DFT results

NiPdSi2 (nickel palladium silicide) [P21/m], calculated at 300 K
functional: r2SCAN
50% quantile of the κL-weighted phonon frequency distribution: 68 cm^-1
90% quantile of the κL-weighted phonon frequency distribution: 150 cm^-1

alpha-quartz GeO2
functional: MS2
computed band gap Eg: 3.64 eV
experimental value: band gap = 6.6 eV (hexagonal, quartz type)

C6H8O4Zn [P-1]
functional: r²SCAN+rVV10
energy above the convex hull: 102 meV per atom
cohesive energy per atom: 4.72 eV per atom
calculated density: 2.01 g/cm^3

Hg2 Se4 Te1 Zn3 [R3m], 2 GPa
functional: BEEF-vdW
mean atomic volume: 27.2 Å3/atom

Ni1 O5 Se2 [Pbcn]
functional: r²SCAN+U
hole effective mass along c: 0.63 mₑ
hole mass along the b-axis: 2.2 mₑ
mh* (∥ a): 3.0 mₑ

TaSeO5 [P1]
functional: r2SCAN
Kurtz–Perry effective second-harmonic generation coefficient dKP: 2.92 pm/V
maximum SHG coefficient d for parallel pump and harmonic polarizations: 4.71 pm/V
Miller δ: 0.180 pm/V

Hf2Fe12P7 (hafnium iron phosphide) [P-6]
functional: r2SCAN
density of states at the Fermi level with spin-orbit coupling: 0.26 per eV per atom
SOC-corrected cohesive energy: 4.86 eV per atom

NiAlO2 (nickel aluminum oxide) [C2/m]
functional: r2SCAN
net magnetization: 0.00 μ_B/atom

theta-Al2O3, biaxial ε∥ = -2%, (001) plane
functional: rigid-ion Morse (force field)
mean atomic volume: 8.7 Å3/atom
experimental value: unstrained Al2O3 (C2/m): volume = 9.37 Å³/atom (diffraction)

Li3TaS4 (lithium tantalum sulfide) [P-43m]
functional: r²SCAN+rVV10
B/G: 1.75
longitudinal sound velocity vL: 2.92 km/s
shear sound velocity: 1.66 km/s
Debye sound velocity vD: 1.85 km/s
Debye temperature θD: 183 K
minimum lattice thermal conductivity κ_min: 0.39 W/m-K

a-Si–La–Zr–O–N (18.9 at.% Si, 14.8 at.% La, 4.2 at.% Zr, 49.7 at.% O and 12.4 at.% N)
functional: r²SCAN+rVV10
remark: a learned potential made the glass
mass density (ρ): 4.67 g/cm^3

InAlN2 (indium aluminum nitride) [Pna21], nitrogen monovacancy, 4a position, fractional coordinates 0.1, 0.15, 0.41, equilibrated with the crystal's decomposition phases
functional: r²SCAN with HSE06 band edges
formation energy at the VBM for charge state +3: -0.83 eV
formation energy at the VBM for charge state +2: -0.21 eV
formation energy at the VBM for charge state +1: 0.47 eV
formation energy at the VBM for charge state 0: 3.22 eV

Nb3Co4B7 [Cmcm]
functional: r2SCAN
shear modulus: 189 GPa
E: 467 GPa

Ca6Pd5In intermetallic [Immm]
functional: r2SCAN
interband imaginary permittivity ε″ at 3 eV: 4.3
interband imaginary permittivity ε″ at 5 eV: 4.5

AgMoF6 [P-1]
functional: r²SCAN+U
300 K effective density of valence-band states NV: 9.3e+19 cm⁻³
energy offset ΔE to the next same-spin valence band: 0.60 eV
energy distance to the opposite-spin VBM: 0.49 eV

H2 I4 K1 Rb1 [I422], I422 atomic arrangement with 100% mixed pairs
functional: DD-RSH-CAM
computed band gap Eg: 5.89 eV